Within DFT (r2SCAN), orthorhombic FeCoP$_2$ [Pmn2$_1$] is found to have an average atomic basin volume of iron from Bader analysis of 9.2 Å³, an average atomic basin volume of cobalt from Bader analysis of 9.4 Å³ and an average atomic basin volume of phosphorus from Bader analysis of 13.0 Å³.
Within DFT (r2SCAN), monoclinic K$_2$LiPO$_4$ [C2/m] is found to have a bulk modulus B of 50 GPa.
cubic Na$_6$VO$_5$Br [F$\bar{4}$3m] was studied in r2SCAN + spin-orbit coupling, where its SOC-induced valence-band spin splitting equals 9 meV and its energy separation of the spin-split conduction bands equals 0.00 meV.
triclinic BeZn$_2$Hg$_2$Te$_5$ [P1] was studied in DFT (LDA) (remark: doubtful: it includes the strain energy of another functional's geometry), where its heat of formation equals -0.27 eV/atom.
Within HSE06+D3, RbAuCl4 [C2/c] is found to have a calculated E$_{gap}$ of 3.27 eV. Experiment gives it an optical gap of 2.37 eV (layered ABX4 type, monoclinic, powder absorption spectroscopy).
Within DFT (r2SCAN), tetragonal ThNiAl$_4$Si$_2$ [P4/mmm] is found to have a heat of formation of -0.44 eV/atom.
hexagonal Mn$_3$Ge [P6$_3$/mmc] was studied in DFT (r2SCAN), where its main component V$_{zz}$ of the EFG tensor at Mn equals -4.28 ×10²¹ V/m², its EFG asymmetry parameter η at the Mn site equals 0.17, its Mn quadrupolar coupling constant C$_Q$ (absolute value) equals 34.1 MHz, its maximum manganese nuclear quadrupole resonance (NQR) frequency equals 10.2 MHz, its main component V$_{zz}$ of the EFG tensor at Ge equals -1.04 ×10²¹ V/m² and its EFG asymmetry parameter η at the Ge site equals 0.99.
Within DFT (r2SCAN), monoclinic AgGe$_2$As$_3$ [Cc] is found to have a single-crystal elastic constant C11 of 113 GPa, a single-crystal elastic constant C12 of 45.2 GPa, a single-crystal elastic constant C13 of 34.9 GPa, a single-crystal elastic constant C22 of 114 GPa, a single-crystal elastic constant C23 of 37.0 GPa and a single-crystal elastic constant C33 of 114 GPa.
Mg on Na's site in Na6MgS4 [P63mc] (site 6c at 0.15 0.85 0) was studied in hybrid DFT (HSE06), where its (1+/0) charge transition level above the VBM equals 3.49 eV and its (1+/0) charge transition level below the CBM equals 0.07 eV.
Sr3Pd2Au3 [Cmcm] was studied in DFT (r2SCAN), where its Im ε$_{inter}$ at ħω = 3 eV equals 7.6 and its Im ε$_{inter}$ at ħω = 5 eV equals 4.6.
Within DFT (r2SCAN), rhombohedral In$_2$O$_3$(10$\bar{1}$4) surface is found to have a surface formation energy of 1.51 J/m².
Within r2SCAN+rVV10, F-43m InAs(110) on P63/mmc Na3P(0001) is found to have a work of interfacial separation of 0.76 J/m², a shortest interatomic distance across the interface of 2.53 Å and an interfacial dipole of 2.25 eV.
A V$_{Ge}$ center in gamma-Sr$_2$GeSe$_4$ (optimal growth conditions for forming the defect) was studied in r2SCAN+rVV10 with HSE06 band edges, where its defect formation energy ΔH$_D$,q (q = -4, E$_F$ = E$_V$) equals 10.49 eV.
Within hybrid DFT (HSE06), monoclinic Rb$_3$PdF$_6$ [P2$_1$/c] is found to have a calculated E$_{gap}$ of 2.99 eV.
Within DFT (r2SCAN), the 119Sn Mössbauer spectrum of tetragonal ScZrSn [P4/nmm] is found to have a Sn Mössbauer shift δ (w.r.t. CaSnO$_3$ or SnO$_2$) of 1.71 mm/s, a quadrupole splitting ΔE$_Q$ of Sn of 0.31 mm/s, a main component V$_{zz}$ of the EFG tensor at Sn of -3.72 ×10²¹ V/m² and an EFG asymmetry parameter η at the Sn site of 0.00.
Within DFT (r2SCAN), MgPtGe [P-62m] is found to have a net spin moment of 0.00 μ_B/atom.
Within DFT (r2SCAN), NiAs-type NiSb is found to have a bulk modulus B of 125 GPa.
tetragonal ordered Cd$_{0.5}$Zn$_{0.5}$S [I$\bar{4}$m2] was studied in DFT (LDA), where its calculated largest spacing between adjacent energy levels near the Fermi level equals 1.158 eV and its calculated occupied-unoccupied gap equals 1.158 eV.
Within DFT (r2SCAN), hexagonal La$_2$Mg$_6$Ge$_3$ [P$\bar{6}$2m] is found to have a heat of formation of -0.49 eV/atom.
A F$_{S}$ center in tetragonal ordered MgSe$_{0.2}$S$_{0.8}$ [I4/mmm] (Wyckoff position 4e (0, 0, 0.1), at the chemical potential limit most favorable to the defect) was studied in r2SCAN with HSE06 band edges, where its defect formation energy ΔH$_D$,q (q = +1, E$_F$ = E$_V$) equals -1.51 eV, its defect formation energy ΔH$_D$,q (q = 0, E$_F$ = E$_V$) equals 1.91 eV and its defect formation energy ΔH$_D$,q (q = -1, E$_F$ = E$_V$) equals 5.49 eV.
Within r2SCAN+rVV10, Pm$\bar{3}$m Ti$_3$AlC(111) grown on R$\bar{3}$c Cr$_2$O$_3$(0001) is found to have a shortest interatomic distance across the interface of 2.08 Å and an interfacial dipole of 1.43 eV.
hexagonal La$_2$Pd$_3$Al [P6$_3$/mmc] was studied in DFT (r2SCAN), where its heat of formation equals -0.83 eV/atom.
Within r2SCAN+rVV10, glassy Si$_{44}$Se$_{56}$ (remark: a learned potential made the glass) is found to have a mass density of 3.191 g/cc, an E of 23.245 GPa, a mean coordination number ⟨r⟩ of 2.883, an average bond length of 2.310 Å and a ΔE$_f$ of -0.291 eV/atom.
monoclinic C$_6$H$_3$Li$_2$N$_3$O$_7$ [P2$_1$] was studied in r2SCAN+rVV10, where its DOS effective mass m$_d$* of the conduction band equals 5.5 mₑ, its effective conduction band density of states (300 K) equals 3.3e+20 cm⁻³, its energy separation to the next conduction band equals 0.00 eV, its valence-band hole effective mass equals 8.8 mₑ, its m*$_{DOS}$,h equals 9.6 mₑ and its valence band effective density of states N$_v$ at 300 K equals 7.5e+20 cm⁻³.
Within DFT (r2SCAN), monoclinic Ba$_3$Be$_2$[B$_4$O$_9$(OH)](BO$_3$) [Cm] is found to have a closest H–O contact distance of 0.97 Å, a closest B–O contact distance of 1.35 Å, a closest Be–O contact distance of 1.57 Å and a closest Ba–O contact distance of 2.59 Å.
A small hole polaron in orthorhombic MgPd$_2$PtO$_6$ [Cmmm] was studied in DFT (r2SCAN) (remark: no self-trapped carrier was found), where its polaron binding energy equals 0.00 eV.
Within DFT (r2SCAN), K2MgBrClI2 [Immm] (remark: without LO-TO splitting) is found to have a highest optical phonon frequency at Γ of 271 cm-1.
monoclinic C$_3$H$_5$F$_5$N$_2$O$_2$V$_2$ [P2$_1$] was studied in r2SCAN+rVV10, where its heat of formation equals -1.53 eV/atom.
orthorhombic VFeRuPt [Pmmm] was studied in DFT (r2SCAN), where its on-site magnetic moment m_V equals -1.42 μ_B, its on-site magnetic moment m_Fe equals 3.12 μ_B, its on-site magnetic moment m_Ru equals 0.89 μ_B and its on-site magnetic moment m_Pt equals 0.17 μ_B.
Within DFT (PBEsol), triclinic Lu$_7$Nb$_8$CrC$_{16}$ [P$\bar{1}$] is found to have a bulk modulus B of 228 GPa.
P-31m PbSb2O6(10-11) on Cmcm NaAlF4(010), fit 2 was studied in r2SCAN+rVV10 with HSE06 band edges, where its hole barrier from the film into the substrate equals 3.56 eV and its electron barrier from the substrate into the film equals -2.52 eV.
Within DFT (r2SCAN), the 193Ir Mössbauer spectrum of tetragonal EuIrGe$_3$ [I4mm] is found to have a δ$_{IS}$ (Ir, rel. to Ir metal) of 0.20 mm/s.